Cu3 P2 Y1 in P-3m1 | r2SCAN meta-GGA | E_f: -0.6 eV per atom
anti-CdI2-type ditantalum carbide, -3.6% (0001) biaxial strain | DFT (PBEsol) | lowest q = 0 optical phonon frequency ν_opt (minus sign if imaginary): 134.4 cm⁻¹ | phonon-limited in-plane resistivity ρab at 300 K: 12.46 μΩ·cm | phonon-limited resistivity along the c axis at 300 K: 13.31 μΩ·cm | electron-phonon coupling constant λ: 0.161 | electron mean free path at 300 K: 20.34 nm [experimental value: unstrained Ta2C (P-3m1): resistivity 49 μΩ cm (293 K)]
Ba2 F4 Mo1 O3 in Cc | r2SCAN meta-GGA | theoretical lowest direct bandgap: 3.64 eV
NH4CdCl3-type strontium hafnium selenide | r²SCAN+rVV10 | largest principal effective mass of holes: 1.23 m_e | vertical energy spacing from the valence band edge to the next band below: 0.28 eV | minimum CB to CB+1 separation ΔE_min around the CBM: 0.07 eV | minimum energy spacing between the highest and second-highest valence bands near the band edge: 0.12 eV | abs(Ec↑ − Ec↓): 0.00 eV | energy separation between the VBM and the opposite-spin valence band edge: 0.00 eV
Ag1 Mg2 Rh1 in Fm-3m | MS2 | atomic volume: 16 Å^3/atom
Cu2 Fe4 O9 Tl4 in P-1 | r2SCAN meta-GGA | ρ: 6.93 g/cc | decomposition energy ΔEd (compound minus competing phases): 26 meV/atom | cohesive energy Ec: 4.37 eV per atom
zincblende boron monophosphide in F-43m, -1% [111] uniaxial strain | DFT (PBEsol) | atomic volume: 11 Å^3/atom [experimental value: unstrained BP (F-43m): volume 11.68 Å³/atom (diffraction)]
Co3 Ni1 O8 Pb1 in C2/m | r²SCAN+U | swelling on filling with Li: -0.9 % | mean voltage on filling with Li: 3.92 V | mean binding energy of Li in the voids: 3.92 eV per atom | energy above rivals once filled with Li: 62 meV per atom | mean voltage of filling it with Li: 3.92 V
C2 Ta1 V1 in P-6m2 | SevenNet-l3i5 (machine-learned potential) | arithmetic mean of the Voigt and Reuss shear moduli: 100.8 GPa | Young's modulus E in the Hill approximation: 262.6 GPa | elastic constant C11: 374.6 GPa | elastic constant C12: 152.8 GPa | elastic constant C13: 93.57 GPa | elastic constant C33: 588.2 GPa
BaSrNH in R-3m | DD-r²SCANH with spin-orbit coupling | theoretical band-gap energy: 2.6 eV
rutile nickelous fluoride | HSE06 hybrid DFT | theoretical band-gap energy: 6.0 eV [experimental value: band gap 9.0 eV]
N4 Nb1 V3 in Pm-3m | PET-OMat-S (machine-learned potential) | E_f: -1.0 eV per atom
Ca1 H4 Na5 Rb2 in P4/mmm | r2SCAN meta-GGA | magnetization M: 0.0 Bohr magnetons per atom
Mo3 Ni1 in Pm-3m | DFT (PBE) | average DOS within approximately ±0.2 eV of the Fermi level: 0.851 states/eV per atom | average Fermi velocity: 5.206 10⁵ m/s
H1 I1 Se1 Sr1 in P63mc | HSE06 hybrid DFT | theoretical lowest direct bandgap: 4.38 eV
orthorhombic lanthanum orthotantalate | DFT (PBEsol) | atomic volume: 13 Å^3/atom [experimental value: volume 13.70 Å³/atom (diffraction)]
cubic perovskite calcium manganese oxide | r²SCAN+U | ρ: 4.58 g/cc | decomposition energy ΔEd (compound minus competing phases): 66 meV/atom
ScOCl (scandium oxide chloride) in P4/nmm | r²SCAN+D4 | ρ: 3.31 g/cc
ordered ZrSe0.5Te1.5 in P3m1, +2.4% [1-100] uniaxial strain | rVV10 | average DOS within approximately ±0.4 eV of the Fermi level: 0.419 states/eV per atom | elastic strain energy: 3.799 meV/atom | uniaxial stress σ (positive in tension): 1.639 GPa
K1 O9 V1 W2 in Cmm2 | r2SCAN meta-GGA | high-frequency dielectric constant: 5.10 | frequency of the lowest Γ-point optical mode: -58 cm⁻¹ | wavenumber of the highest vibrational mode at the Brillouin zone center with TO–LO splitting: 1030 cm⁻¹
K2CaH2I2 in I4/mmm | HSE06 hybrid DFT | theoretical band-gap energy: 4.5 eV
Ca1 Ga1 Ge1 Ni1 in Cmcm | r2SCAN meta-GGA | total solar absorptance of a smooth, flat surface: 42 % | plasmonic quality factor −ε1/ε2 at 633 nm: 0.33 | reflectance at 633 nm: 54 % | light transmittance τv of a layer of thickness 10 nm under daylight illumination: 37 % | polarization-dependent reflectance difference (633 nm): 24 points | mean imaginary relative permittivity ε″ due to interband transitions in the 800–2500 nm range: 23.5
Co1 Cu1 O3 in R-3 | r²SCAN+rVV10 | theoretical band-gap energy: 0.6 eV
Ga1 H1 Si1 Sr1 in P3m1 | r²SCAN+rVV10 | magnetization M: 0.0 Bohr magnetons per atom
Ti2AgCu3Al2 in Pm, -4.5% biaxial strain in the (010) plane, other dimensions held | DFT (PBE) | magnetization M: 0.0 Bohr magnetons per atom
In5PAs4 in Cm | DFT (PBEsol) | atomic volume: 28 Å^3/atom
LiMgAlF6 in P312 | HSE06 hybrid DFT | theoretical lowest direct bandgap: 10.29 eV
alpha-molybdenum diboride in P6/mmm | DFT (PBEsol) | unit-cell parameter a: 3.018 Å | c: 3.275 Å | ρ: 7.558 g/cc | avg. NN distance rNN: 1.959 Å | average distance d_avg from Mo to the 12 nearest atoms: 2.391 Å [experimental value: a = 3, c = 3.1 Å (hexagonal), density 7.78 g/cm³ (AlB2 type, X-ray density)]
Br1 Cs1 F4 Tl4 in Cmmm | HSE06 hybrid DFT | theoretical band-gap energy: 3.6 eV
delta′-NbN in P63/mmc, at 4 GPa | revPBE | atomic volume: 11 Å^3/atom [experimental value: NbN (P63/mmc) at ambient pressure: volume 10.55 Å³/atom (diffraction)]
ordered KSn0.5Ge0.5Cl3 in Pm, (100) plane strained biaxially by +1.5%, remaining dimensions unchanged | HSE06@PBE | theoretical direct gap Eg,dir: 3.960 eV
hcp elemental cadmium | DFT (PBEsol) | lowest q = 0 optical phonon frequency ν_opt (minus sign if imaginary): 36.88 cm⁻¹